Simulation summary

W15Te6Se10S14 [P-6] by r2SCAN -> theoretical E_P at the smallest direct gap 0.00 eV
Pd5Al [Pnma] by r2SCAN -> N(E_F) 0.55 per eV per atom
ZnAu2Cu [P4/mmm] by r2SCAN -> ΔH_f -0.15 eV per atom
ZnHg2STe2 [Cm] by PBEsol -> lowest Γ-point phonon frequency excluding acoustic modes (imaginary reported as negative) 24.19 cm-1
ZnMg4O5 [I4/m] by r2SCAN -> ΔH_f -2.69 eV per atom
SrSnP2O8 (100) [C2/c], terminated by a half-occupied layer of Sr, with O beneath by r2SCAN -> half the trace of the surface stress tensor (tensile positive) -0.8 N/m
2H-MoS2, H_{S}, in the growth that favours it most by r²SCAN+rVV10 with HSE06 band edges -> formation energy at the VBM for charge state +1 1.64 eV, formation energy at the VBM for charge state 0 1.92 eV, formation energy at the VBM for charge state -1 2.76 eV, formation energy at the VBM for charge state -2 4.71 eV
In5Te [Cmmm] by r2SCAN -> imaginary part of the interband dielectric function at 3 eV 10, imaginary part of the interband dielectric function at 5 eV 2.5
Sr4Rh3Zn [Pmm2] by r2SCAN -> PDOS(E_F) of strontium 4d orbitals per eV per atom of Sr 0.31, PDOS(E_F) of rhodium 4d orbitals per eV per atom of Rh 0.59, PDOS(E_F) of zinc 3d orbitals per eV per atom of Zn 0.011
ZnNa2SiO4 [Pc] by r²SCAN+rVV10 -> mass density 3.43 g cm⁻³, signed distance to the hull of all other phases (positive above) -18 meV/atom, cohesive energy 4.89 eV per atom [experiment: density 3.4 g/cm³ (single crystal)]
InSiTe3 [P-31m] by HSE06+D3 -> length of lattice vector a 7.049 angstrom, c-axis lattice parameter 7.304 angstrom, mass density 5.554 g cm⁻³, average nearest-neighbor distance 2.561 angstrom, average spacing between neighboring layers 7.304 angstrom
Na2Se2 [P63/mmc] by r²SCAN+rVV10 -> Se–Se nearest-neighbor distance 2.44 angstrom, shortest Na–Se distance 2.94 angstrom
GaNb4GeC2 [P-6m2] by r2SCAN -> elastic shear modulus 99.0 GPa, Young's modulus 254 GPa, lateral contraction ratio ν 0.28, mass density 7.75 g cm⁻³, bulk modulus (K) 195 GPa, A^U 0.96
Al5NiY [P4/mmm] by r2SCAN -> magnetic moment per atom 0.00 μB per atom
UAgRbS3 (001) [Cmcm], RbAgS-terminated, with S beneath, from the bulk band edges by r²SCAN+rVV10 -> surface ionization potential 3.70 eV
Zn6AgPt2 [C2/m] by r2SCAN -> ε_1 at 633 nm -12, imaginary part of the dielectric function at 633 nm 16
Li3P7 [P212121] by r2SCAN -> elastic stiffness constant C44 12.9 GPa, elastic stiffness constant C55 12.3 GPa, elastic stiffness constant C66 18.3 GPa
Al5C3N [P63/mmc], at 600 K by r2SCAN -> wavenumber below which vibrational modes carry 50% of the heat current 187 cm-1, wavenumber below which vibrational modes carry 90% of the heat current 440 cm-1
GaMg4Na [Pmma] by r2SCAN -> magnetic moment per atom 0.00 μB per atom
Cd4BeTe5 [I-4], at 2 GPa by PBEsol (remark: doubtful) -> ⟨ε_∞⟩ 8.616, mean long-wavelength refractive index 2.935
In2ZnPt2NiZr3 [Amm2] by r2SCAN -> average net Bader charge per Zr atom 1.68 e, average net Bader charge per Ni atom -0.89 e, average net Bader charge per Pt atom -1.95 e, average net Bader charge per Zn atom -0.14 e, average net Bader charge per In atom -0.06 e
PdRuZr2Sb2 [I-42d] by HSE06 + spin-orbit coupling -> S (undoped, 600 K) 37 uV/K, S (undoped, 900 K) -8 uV/K
Al5CoPd3Pt [Pmm2] by HSE06 (remark: doubtful) -> mean atomic volume 13.9 Å³/atom
ZnTe [P4/nmm] by r²SCAN+rVV10 -> mean atomic volume 27.6 Å³/atom [experiment: ZnTe (F-43m): volume 28.22 Å³/atom (diffraction)]
Ag2Ba3Te4 [C2/m], holes by r²SCAN + spin-orbit coupling -> (PF/τ)_max (300 K) 6.6 ×10¹⁰ W/(m K² s), (PF/τ)_max (600 K) 17 ×10¹⁰ W/(m K² s), (PF/τ)_max (900 K) 25 ×10¹⁰ W/(m K² s)
YCuAl [Pnma] by r2SCAN -> resistivity–mean free path product along the worst axis 24.2 ×10⁻¹⁶ Ω m²
Fe8HfSe15 [P1] by r2SCAN -> elastic shear modulus 18 GPa, Young's modulus 46 GPa
CuAl5Te8 [C2] by r²SCAN and r²SCAN+rVV10 (remark: signs depend on the cell's orientation) -> electronic EO coefficient r12^el 2.57 pm/V, electronic EO coefficient r61^el 2.56 pm/V, electronic EO coefficient r32^el -2.42 pm/V, electronic EO coefficient r43^el -2.39 pm/V, electronic EO coefficient r22^el 0.54 pm/V, electronic EO coefficient r52^el -0.05 pm/V
Cu3IrSc4 [R-3m] by r2SCAN -> ΔH_f -0.51 eV per atom
Pt4Rh5 [I4/mmm] by r2SCAN -> spectral reflectance R(λ) at 450 nm 76 %, spectral reflectance R(λ) at 550 nm 80 %, spectral reflectance R(λ) at 633 nm 81 %, spectral reflectance R(λ) at 650 nm 81 %
Fe3Sc2Si [P63/mmc] by r2SCAN -> N(E_F) 0.20 per eV per atom
CsOsF6 [R-3m] by PBEsol -> lowest Γ-point phonon frequency excluding acoustic modes (imaginary reported as negative) -25.68 cm-1